{"compound": "Ti2InB", "space_group": "P63/mmc", "method": "DFT-PBEsol", "electron-phonon resistivity at 300 K [uOhm cm]": 22}
{"compound": "tetragonal PdSrSi3", "space_group": "I4mm", "system": "pair: Pd Si", "method": "a learned potential, in random cells that it relaxed and DFT didn't", "ordering energy from a machine-learning potential, with cells relaxed by the potential rather than by DFT [meV per atom]": 116}
{"compound": "orthorhombic GeCH6", "space_group": "Cmc21", "method": "r2SCAN+D4", "theoretical Eg^dir [eV]": 6.33}
{"compound": "tetragonal CuNdSi", "space_group": "I41md", "method": "DFT-PBEsol", "remark": "4f moments left out", "net magnetic moment μ [Bohr magnetons per atom]": 0.0}
{"compound": "rhombohedral KO3Br", "space_group": "R3m", "expt.": "volume = 16.95 Å³/atom (diffraction)", "method": "DFT (r2SCAN)", "mean atomic volume [Å3/atom]": 17}
{"compound": "CsK2Ag3Sb2", "space_group": "R-3m", "method": "hybrid DFT (HSE06)", "theoretical Eg^dir [eV]": 1.80, "mass density [g cm⁻³]": 4.78}
{"compound": "tetragonal InNb3", "space_group": "P4/mmm", "method": "DFT (r2SCAN)", "net magnetic moment μ [Bohr magnetons per atom]": 0.0}
{"compound": "cubic AlPdBa", "space_group": "P213", "method": "DFT (r2SCAN)", "net magnetic moment μ [Bohr magnetons per atom]": 0.0}
{"compound": "cubic NiK2F6", "space_group": "Fm-3m", "method": "DFT-PBEsol", "frequency of the lowest Γ-point optical mode (negative values denote imaginary frequencies) [cm^-1]": 72.96}
{"compound": "rutile-type IrO2", "system": "(001)-plane biaxial strain: +2.4%", "expt.": "unstrained IrO2 (P42/mnm): volume = 10.68 Å³/atom (diffraction)", "method": "DFT (r2SCAN)", "mean atomic volume [Å3/atom]": 11}
{"compound": "trigonal Ti2MnI6", "space_group": "P-3m1", "method": "r2SCAN+U+rVV10", "mass density [g cm⁻³]": 4.91, "energy relative to competing phases [meV per atom]": 0}
{"compound": "tetragonal Al2Ga2Sr", "space_group": "I4/mmm", "method": "r2SCAN+rVV10", "net magnetic moment μ [Bohr magnetons per atom]": 0.0}